Calculated properties

crystal  space group  system  method  remark  result  lab value
LaPd3Al2  P6/mmm  -  r²SCAN  -  interband ε2 at 3 eV 9.0; interband ε2 at 5 eV 7.4  -
GeBr2F10  P21/c  (010) surface, ending in F over F and Br  r2SCAN+rVV10  -  specific surface energy 0.1 J/m²  -
potassium difluoroiodate  No. 29  -  diffusion Monte Carlo on cohesion (with LDA's fixed nodes)  -  atomisation energy per atom calculated with diffusion QMC 3.02 eV atom⁻¹  -
NbZrHfTe₆  No. 156  -1.6% biaxial strain in the (0001) plane  r2SCAN+rVV10  -  cell length a 3.820 angstrom; cell length c 20.51 angstrom; crystallographic density Dx 7.228 g/cm^3; ⟨dNN⟩ 2.852 angstrom; shortest Zr–neighbor distance in the first coordination shell 2.878 angstrom; maximum distance from Zr to its first-shell neighbors 2.879 angstrom  -
C₁₄H₈Se₂  No. 14  at 1.5 GPa  r2SCAN+D3(BJ)  -  cell volume per atom 10 Å^3/atom  C14H8Se2 (P21/c) at ambient pressure: volume = 12.07 Å³/atom (298 K, diffraction)
PtAgScO₄  No. 74  neutral vacancy on the Ag sublattice (V_Ag), 28-atom cell, from the pure elements  AM05  doubtful: it includes the strain energy of another functional's geometry  formation enthalpy 0.8 eV  -
Ti₂ZrPb₃O₉  No. 25  free holes  HSE06 with spin–orbit coupling  -  maximum S²σ/τ at room temperature 6.8 ×10¹⁰ W/(m K² s); maximum S²σ/τ at 600 K 18 ×10¹⁰ W/(m K² s); maximum S²σ/τ at 900 K 31 ×10¹⁰ W/(m K² s)  -
LaCsO₂  No. 166  -  r²SCAN  -  hull distance 0.0 meV per atom; energy of cohesion 5.37 eV atom⁻¹; crystallographic density Dx 5.94 g/cm^3  -
dicalcium aluminate  No. 46  -  r²SCAN  -  Raman shift of the strongest line 769 1/cm; strongest Raman peak area as % of total spectral area 25; scattering efficiency per unit path length and solid angle of the strongest Raman peak 11 ×10⁻⁹ per cm per sr; total Raman scattering efficiency 46 ×10⁻⁹ per cm per sr; directionally averaged high-frequency permittivity 3.21  -
MnHP2O7  P21/c  -  r2SCAN+U  -  elastic shear modulus 36.9 GPa; Young's modulus 84.5 GPa; Poisson's ratio σ 0.14; crystallographic density Dx 3.10 g/cm^3; B 34.1 GPa; universal anisotropic index 0.95  -
SnY₆Sb₂  No. 189  -  r2SCAN+rVV10  -  tin electric field gradient (Vzz) -12.4 ×10²¹ V/m²; Sn quadrupolar asymmetry parameter ηQ 0.03; antimony electric field gradient (Vzz) 1.62 ×10²¹ V/m²; Sb quadrupolar asymmetry parameter ηQ 0.75; magnitude of e²qQ/h at the Sb site 21.2 MHz; highest nuclear quadrupole resonance frequency of antimony 5.85 MHz  -
MnPSe₄  No. 12  at 600 K  r2SCAN+rVV10  -  median phonon group velocity (heat-carrying modes, minimum-κ direction) 1.3 km/s; κ-weighted median phonon lifetime for transport along the least conductive direction 28 ps  -
Na₆P₂SbSe₇  No. 8  middle pair  SOGGA11  doubtful: it includes the strain energy of another functional's geometry  E(pair) − E(isolated defects) -0.161 eV  -
MnYTe₃  No. 63  -  r2SCAN+rVV10  -  ΔHf -1.0 eV atom⁻¹  -
TlKRb₂I₄  No. 10  -  LDA  doubtful  electron effective mass 0.44 m_0  -
Al₃P₂As  No. 115  -  GFN1-xTB (tight binding)  -  cell volume per atom 21 Å^3/atom  -
Li4Ca(BO3)2  Pnnm  F on O's site, site 4g at 0.25 0.86 0  HSE  -  (+1/-1) defect level above the top of the valence band 4.90 eV; (+1/-1) defect level below the bottom of the conduction band 1.79 eV  -
C6Cl2N4S2  P21/c  at 6 GPa  HSE06+D3  -  electron effective mass 1.19 m_0  -
Cr₃SeBr₇  No. 156  -  r2SCAN+U+rVV10  -  calculated energy band gap 1.7 eV  -
Mo₂InBi₃O₁₂  No. 15  In-on-Bi antisite defect (In_Bi), site 4e at 0 0.16 0.25  HSE  -  (+4/+3) defect level above the top of the valence band 0.39 eV; (+4/+3) defect level below the bottom of the conduction band 3.57 eV; acceptor ionization energy (0/-1) 3.09 eV; (0/-1) defect level below the bottom of the conduction band 0.87 eV; (-1/-2) defect level above the top of the valence band 3.36 eV; (-1/-2) defect level below the bottom of the conduction band 0.59 eV  -
CuLaSe₂  No. 14  La-on-Cu antisite defect (La_Cu)  r2SCAN with HSE06 band edges  -  PL band width W(300 K) for hole capture by the +1 state 0.30 eV  -
antiperovskite SnFe₃C  No. 221  -  r²SCAN  -  bulk modulus B 147 GPa  -
P-1 In4Sn3O12(001) on R-3m Sr2NBr(0001)  -  -  r2SCAN+rVV10 with HSE06 band edges  -  valence band step from Sr₂NBr to In₄Sn₃O₁₂ -2.55 eV; conduction band step from Sr₂NBr to In₄Sn₃O₁₂ -2.65 eV  -
AgTa(AsO4)2  P-3m1  -  r²SCAN  -  electron effective mass mn* (density of states) 1.0 m_0; conduction band effective density of states Nc at room temperature 2.6e+19 cm⁻³; energy separation to the next conduction band 0.30 eV; hole mass 3.8 m_0; hole density-of-states effective mass 8.7 m_0; valence band effective density of states Nv at room temperature 6.5e+20 cm⁻³  -